At the PBEsol level, CaO (+0.8% uniaxial strain parallel to [111]) (remark: without LO-TO splitting) shows a highest phonon wavenumber at q = 0 (without LO–TO splitting) of 274 1/cm. Measurements on unstrained CaO (Fm-3m) find a highest zone-centre phonon of 311 cm⁻¹. According to PBEsol, antifluorite Be2C (at a pressure of 10 GPa) (remark: without LO-TO splitting) has a highest phonon wavenumber at q = 0 (without LO–TO splitting) of 750 1/cm. At the PET-MAD-S 1.6 (machine-learned potential) level, Ta3VC2 (space group P3m1) (remark: without LO-TO splitting) shows a highest phonon wavenumber at q = 0 (without LO–TO splitting) of 628 1/cm. At the LDA level, TlK3F4 (space group Pm-3m) (remark: without LO-TO splitting) shows a highest phonon wavenumber at q = 0 (without LO–TO splitting) of 197 1/cm. According to r2SCAN, AuCs3O (space group P6_3/mmc) (remark: without LO-TO splitting) has a highest phonon wavenumber at q = 0 (without LO–TO splitting) of 324 1/cm. At the r2SCAN level, Cd(N3)2 (space group R-3m) (remark: without LO-TO splitting) shows a highest phonon wavenumber at q = 0 (without LO–TO splitting) of 2220 1/cm. At the r2SCAN level, rock-salt HfN (+3% biaxial strain parallel to (001)) (remark: without LO-TO splitting) shows a highest phonon wavenumber at q = 0 (without LO–TO splitting) of 519 1/cm. At the PET-OMAD-S (machine-learned potential) level, NbKS2 (space group P6_3/mmc) (remark: without LO-TO splitting) shows a highest phonon wavenumber at q = 0 (without LO–TO splitting) of 396 1/cm. According to PBEsol, diamond (C) (+0.8% uniaxial strain parallel to [001]) (remark: without LO-TO splitting) has a highest phonon wavenumber at q = 0 (without LO–TO splitting) of 1300 1/cm. In experiments on unstrained C (diamond, Fd-3m), the highest zone-centre phonon is 1332 cm⁻¹ (single crystal, Raman). According to PBE+D3(BJ), β-Sn (space group I4_1/amd) (at a pressure of 4.5 GPa) (remark: without LO-TO splitting) has a highest phonon wavenumber at q = 0 (without LO–TO splitting) of 150 1/cm. Measurements on Sn (β-Sn, I41/amd) find a highest zone-centre phonon of 126.6 cm⁻¹ (Γ5 mode, zero-pressure value of fit to pressure data, Raman spectroscopy). According to PBEsol, ReAl2 (space group P63/mmc) (remark: without LO-TO splitting) has a highest phonon wavenumber at q = 0 (without LO–TO splitting) of 440 1/cm. At the PET-OMAD-S (machine-learned potential) level, LiSbTe2 (space group R-3m) (remark: without LO-TO splitting) shows a highest phonon wavenumber at q = 0 (without LO–TO splitting) of 239 1/cm. According to PBEsol, InB3P4 (space group P-4m2) (remark: without LO-TO splitting) has a highest phonon wavenumber at q = 0 (without LO–TO splitting) of 728 1/cm. According to PBEsol, HfSiC2 (space group P3m1) (+3% uniaxial strain along [1-100]) (remark: without LO-TO splitting) has a highest phonon wavenumber at q = 0 (without LO–TO splitting) of 775 1/cm. At the r2SCAN level, Lu2BaS4 (space group P2/m) (remark: without LO-TO splitting) shows a highest phonon wavenumber at q = 0 (without LO–TO splitting) of 309 1/cm. According to PBEsol, tetragonal TiPbO3 (at a pressure of 10 GPa) (remark: without LO-TO splitting) has a highest phonon wavenumber at q = 0 (without LO–TO splitting) of 594 1/cm. Experimentally, TiPbO3 (tetragonal, P4mm) at ambient pressure has a highest zone-centre phonon of 794 cm⁻¹ (single crystal, A1(LO3) mode, Raman).